- Pb2MgSnSe4 (P2/m): DFT-r2SCAN minimum first-shell distance around Se 2.839 Å, maximum first-shell bond length around selenium 3.138 Å
- α-quartz O2Si: DFT-PBEsol (remark: doubtful) linear CTE α_avg (300 K) 14.11 ppm/°C; vs measured: linear thermal expansion coefficient 14 10⁻⁶/K (quartz, 293 to 473 K)
- O8RbV3 (No. 11): DFT-r2SCAN principal EFG component V_zz at the Rb site -4.85 ×10²¹ V/m², quadrupole asymmetry parameter for rubidium 0.64, magnitude of the Rb quadrupole coupling constant 15.7 MHz, frequency of the uppermost Rb NQR line 8.34 MHz
- PdRu7 (No. 229): DFT-r2SCAN min. optical phonon freq. at Γ (imag. as negative) -264.5 cm^-1
- 1T-Se2V (No. 164), shear strain of +1.5% between the [1-100] and [11-20] directions: LDA (VWN) magnetization M 0.00 Bohr magnetons per atom
- Na3PSe4 (Pmn21), on the lattice of Ag3PSe4: GW (G₀W₀@r2SCAN) theoretical minimum vertical band gap 3.108 eV
- Eu3Ga2 (No. 15), Mössbauer hyperfine parameters of 151Eu: DFT-r2SCAN ⟨δ⟩ relative to EuF3 -6.9 mm/s
- Cu2GeNiP4 (No. 1): r2SCAN+rVV10 energy relative to the most stable decomposition products 59 meV/atom, N(E_F) 0.25 per eV per atom
- Li3NdPm2Te6 (No. 12): r2SCAN+rVV10 (remark: 4f levels left out) convex hull distance ΔE_hull 0.0 meV/atom, ρ 5.66 g/cm³, SOC-corrected formation energy -1.516 eV atom⁻¹
- S3Tb2 (No. 62), terbium interstitial: DFT-HSE06 (remark: further charges may be stable; 4f levels left out) (3+/2+) triple donor level above the valence band 1.14 eV, (3+/2+) triple donor level below the conduction band 0.18 eV, (2+/+) double donor level above the valence band 1.24 eV, (2+/+) double donor level below the conduction band 0.08 eV, (+/0) donor level above the valence band 1.30 eV, (+/0) donor level below the conduction band 0.02 eV
- Cu2RhSn (P4/mmm): DFT-r2SCAN average Cu Bader charge 0.01 e, average Rh Bader charge -0.59 e, average Sn Bader charge 0.56 e
- AgCd2InSe4 (No. 121): DD-r2SCANH with spin-orbit coupling theoretical bandgap energy 1.35 eV
- β-Al3Y (No. 166): rSCAN (remark: doubtful: it includes the strain energy of another functional's geometry) formation energy -0.49 eV atom⁻¹; vs measured: Al3Y (P63/mmc): formation enthalpy -186 kJ/mol (at 298 K, by high-temperature Calvet calorimetry)
- Y2Pt4InGa (P-3m1): LDA (VWN) near-Fermi-level density of states (DOS, window half-width ≈ 0.2 eV) 0.506 states/eV per atom
- AlCa6Mg(103) slab (No. 139), outermost layer a half layer of Mg, subsurface Ca: DFT-r2SCAN workfunction 2.77 eV
- Mo2Nb2W3 (No. 166): DFT-r2SCAN λ 0.23, relative contribution of the three lowest phonon branches to λ 18 %, superconducting transition temperature 0.00 K, superconducting critical temperature T_c (anisotropic calculation) 0.00 K, renormalized Sommerfeld coefficient γ_0(1 + λ_ep) 8.7 mJ/(K² mol of formula units), density of states at the Fermi level for both spins 0.43 per eV per atom